Simulation summary

Ir2FeAl (space group Fm-3m); DFT (r2SCAN); energy above hull: 20 meV/atom; cohesive energy: 6.24 eV/atom; states at Fermi level: 0.50 per eV per atom; unenhanced Sommerfeld coefficient: 4.72 mJ/(mol K²); density: 14.34 g/cm³; formation energy with spin-orbit coupling: -0.592 eV/atom
CsCl-type GaNi; PBEsol+DMFT; electronic heat capacity coefficient γ: 2.120 mJ/(mol K²)
Hf-Ta-Mn compound HfTa2Mn3, slab model of the (110) surface, about 9 Å thick; PBEsol+DMFT; electronic heat capacity coefficient γ: 25.404 mJ/(mol K²)
rhombohedral rhodium nickel silicide (RhNiSi4) (space group R-3m, no. 166); DFT (r2SCAN); lowest optical phonon at the zone centre (negative if imaginary): 86.76 cm⁻¹; mean linear thermal expansion coefficient at 300 K: 8.412 10⁻⁶/K; mean Grüneisen parameter at 300 K: 1.676; heat capacity at constant pressure at 300 K: 131.88 J/(mol K); entropy at 298.15 K: 142.14 J/(mol K)
cubic Rh-Ni compound RhNi7 (space group Fm-3m, no. 225); PBEsol+DMFT; electronic heat capacity coefficient γ: 123.84 mJ/(mol K²)
orthorhombic gallium vanadium sulfide (GaV2S4) (space group Imm2, no. 44); DFT (r2SCAN); energy above hull: 239 meV/atom; cohesive energy: 4.33 eV/atom; states at Fermi level: 0.20 per eV per atom; unenhanced Sommerfeld coefficient: 3.29 mJ/(mol K²); density: 3.76 g/cm³
monoclinic titanium cobalt palladium arsenide (Ti3Co2Pd2As4) (space group Pm, no. 6); DFT (r2SCAN); energy above hull: 82 meV/atom; cohesive energy: 4.61 eV/atom; states at Fermi level: 0.57 per eV per atom; unenhanced Sommerfeld coefficient: 14.6 mJ/(mol K²); density: 7.54 g/cm³
hexagonal Ti-Ag-Pd-Ga compound Ti2AgPdGa2 (space group P-6m2, no. 187); PBEsol+DMFT; electronic heat capacity coefficient γ: 14.256 mJ/(mol K²)
defect chalcopyrite zinc aluminum telluride (ZnAl2Te4); r2SCAN+rVV10, harmonic; top of the phonon spectrum by r2SCAN: 344 cm⁻¹; vibrational entropy at 298 K by r2SCAN: 264.6 J/(mol K); most imaginary phonon (negative, or 0 if there is none) by r2SCAN: 0 cm⁻¹; root-mean-square displacement of Te along one axis at 0 K by r2SCAN: 0.0407 Å; mean frequency of Te's vibrations by r2SCAN: 106 cm⁻¹; mean force constant of Te by r2SCAN: 114 N/m
tetragonal Ag-Au-In compound Ag6AuIn (space group P4/mmm, no. 123); DFT (r2SCAN); energy above hull: 24 meV/atom; cohesive energy: 2.93 eV/atom; states at Fermi level: 0.26 per eV per atom; unenhanced Sommerfeld coefficient: 4.96 mJ/(mol K²); density: 11.16 g/cm³; formation energy with spin-orbit coupling: -0.051 eV/atom
tetragonal Fe-Ni-Rh compound Fe2NiRh9 (space group P4/mmm, no. 123); DFT (r2SCAN); energy above hull: 30 meV/atom; cohesive energy: 5.30 eV/atom; states at Fermi level: 0.96 per eV per atom; unenhanced Sommerfeld coefficient: 27.1 mJ/(mol K²); density: 11.36 g/cm³
InMoO4 (space group P21/c); r2SCAN+U; vibrational entropy (50 K): 6.6 J/(mol K); vibrational entropy (100 K): 26.4 J/(mol K); vibrational entropy (200 K): 72.6 J/(mol K); vibrational entropy (298 K): 113.4 J/(mol K); vibrational entropy (600 K): 203.4 J/(mol K); vibrational entropy (1000 K): 276.0 J/(mol K)
orthorhombic silver bismuth indium sulfide (Ag2BiInS4) (space group Pmn2_1, no. 31); r2SCAN+rVV10; vibrational entropy (50 K): 72.8 J/(mol K); vibrational entropy (100 K): 146.4 J/(mol K); vibrational entropy (200 K): 253.6 J/(mol K); vibrational entropy (298 K): 326.4 J/(mol K); vibrational entropy (600 K): 460.8 J/(mol K); vibrational entropy (1000 K): 561.6 J/(mol K)
Ti2Ir5GaB2 (space group P4/mbm); DFT (r2SCAN); energy above hull: 48 meV/atom; cohesive energy: 6.75 eV/atom; states at Fermi level: 0.36 per eV per atom; unenhanced Sommerfeld coefficient: 8.6 mJ/(mol K²); density: 14.82 g/cm³; formation energy with spin-orbit coupling: -0.703 eV/atom
rhombohedral Ca-Au-Bi compound CaAu8Bi3 (space group R3m, no. 160); DFT (r2SCAN); energy above hull: 28 meV/atom; cohesive energy: 3.23 eV/atom; states at Fermi level: 0.25 per eV per atom; unenhanced Sommerfeld coefficient: 7.0 mJ/(mol K²); density: 14.44 g/cm³; formation energy with spin-orbit coupling: -0.180 eV/atom
tetragonal calcium rhodium gallium phosphide (Ca2Rh5GaP2) (space group P4/mbm, no. 127); DFT (r2SCAN); energy above hull: 36 meV/atom; cohesive energy: 4.96 eV/atom; states at Fermi level: 0.26 per eV per atom; unenhanced Sommerfeld coefficient: 6.1 mJ/(mol K²); density: 7.72 g/cm³
cubic Cr-Co compound Cr3Co (space group Pm-3n, no. 223), -1.6% uniaxial strain along [001]; PBEsol+DMFT; electronic heat capacity coefficient γ: 25.640 mJ/(mol K²)
tetragonal W-Ni-Ir compound W5NiIr4 (space group P4/mmm, no. 123); DFT (r2SCAN); energy above hull: 59 meV/atom; cohesive energy: 7.49 eV/atom; states at Fermi level: 0.53 per eV per atom; unenhanced Sommerfeld coefficient: 12.4 mJ/(mol K²); density: 19.93 g/cm³; formation energy with spin-orbit coupling: -0.186 eV/atom
quadruple perovskite Cu3Mn4O12Th; r2SCAN+U; energy above hull: 6 meV/atom; states at Fermi level: 0.20 per eV per atom; unenhanced Sommerfeld coefficient: 9.4 mJ/(mol K²); density: 6.94 g/cm³; formation energy with spin-orbit coupling: -1.955 eV/atom
orthorhombic nickel monosilicide (space group Pmmn, no. 59); r2SCAN+DMFT at 600 K with a fixed double counting, paramagnetic; paramagnet's gap by DMFT: 0.0 eV; mass enhancement by DMFT: 1.11; electronic heat capacity coefficient γ by DMFT, per formula unit: 1.2 mJ/(mol K²); largest instantaneous local moment along one axis by DMFT: 0.94 μB; paramagnet's largest lasting local moment along one axis by DMFT: 0.02 μB [experiment: NiSi (Pnma): band gap 0 eV (metallic, no gap), Sommerfeld coefficient 1.73 mJ/(mol K²)]
cubic strontium ruthenium germanide (Sr3Ru4Ge4) (space group I-43m, no. 217); DFT (r2SCAN); energy above hull: 29 meV/atom; cohesive energy: 4.70 eV/atom; states at Fermi level: 0.37 per eV per atom; unenhanced Sommerfeld coefficient: 9.7 mJ/(mol K²); density: 6.95 g/cm³
tetragonal strontium ruthenium zinc nitride (Sr2RuZnN) (space group P4/mmm, no. 123); DFT (r2SCAN); energy above hull: 68 meV/atom; cohesive energy: 3.62 eV/atom; states at Fermi level: 0.45 per eV per atom; unenhanced Sommerfeld coefficient: 5.35 mJ/(mol K²); density: 5.37 g/cm³
ZrTiFe2Ir2Ga2 (space group P-4m2); PBEsol+DMFT; electronic heat capacity coefficient γ: 2.744 mJ/(mol K²)
cubic NiPS (space group P2_13, no. 198); DFT (r2SCAN); vibrational entropy (50 K): 2.1 J/(mol K); vibrational entropy (100 K): 13.5 J/(mol K); vibrational entropy (200 K): 42.9 J/(mol K); vibrational entropy (298 K): 67.2 J/(mol K); vibrational entropy (600 K): 115.5 J/(mol K); vibrational entropy (1000 K): 153.0 J/(mol K)
amorphous Ta–Si–N (50 at.% Ta, 20 at.% Si and 30 at.% N); DFT (r2SCAN) (remark: a learned potential made the glass); vibrational entropy at 300 K: 3.08 k_B per atom; zero-point energy: 53.9 meV/atom
hexagonal Ni-Rh-Cu compound Ni3Rh3Cu (space group P6_3/m, no. 176); DFT (r2SCAN); energy above hull: 66 meV/atom; cohesive energy: 4.82 eV/atom; states at Fermi level: 1.13 per eV per atom; unenhanced Sommerfeld coefficient: 18.69 mJ/(mol K²); density: 10.54 g/cm³
monoclinic Cd4Cu2OS5 (space group C2/m, no. 12), at 2.5 GPa; PBEsol+DMFT; electronic heat capacity coefficient γ: 2.02 mJ/(mol K²)
triclinic potassium osmium oxide (KOs2O6) (space group P-1, no. 2); DFT (r2SCAN); energy above hull: 0.0 meV/atom; cohesive energy: 5.13 eV/atom; states at Fermi level: 0.28 per eV per atom; unenhanced Sommerfeld coefficient: 5.85 mJ/(mol K²); density: 7.70 g/cm³; formation energy with spin-orbit coupling: -1.343 eV/atom [experiment: KOs2O6 (β-pyrochlore, Fd-3m): Sommerfeld coefficient 71.01 mJ/(mol K²) (approximate)]
orthorhombic zirconium rhodium carbide (Zr4RhC2) (space group Cmcm, no. 63); DFT (r2SCAN); energy above hull: 56 meV/atom; cohesive energy: 7.03 eV/atom; states at Fermi level: 0.39 per eV per atom; unenhanced Sommerfeld coefficient: 6.44 mJ/(mol K²); density: 7.19 g/cm³
tetragonal Ni-Co-Al compound Ni2CoAl (space group I4/mmm, no. 139); DFT (r2SCAN); energy above hull: 80 meV/atom; cohesive energy: 4.71 eV/atom; states at Fermi level: 0.40 per eV per atom; unenhanced Sommerfeld coefficient: 3.80 mJ/(mol K²); density: 7.57 g/cm³
orthorhombic indium molybdenum oxide (In2MoO5) (space group Pnma, no. 62); PET-OMat, harmonic, at constant volume, on a structure that the potential relaxed and DFT didn't; harmonic heat capacity at 298 K by a learned potential: 161.6 J/(mol K)
tetragonal Ca-Ga-Al compound CaGa2Al2 (space group I4/mmm, no. 139); DFT (r2SCAN); vibrational entropy (50 K): 13.0 J/(mol K); vibrational entropy (100 K): 48.5 J/(mol K); vibrational entropy (200 K): 112.0 J/(mol K); vibrational entropy (298 K): 156.5 J/(mol K); vibrational entropy (600 K): 240.5 J/(mol K); vibrational entropy (1000 K): 303.5 J/(mol K)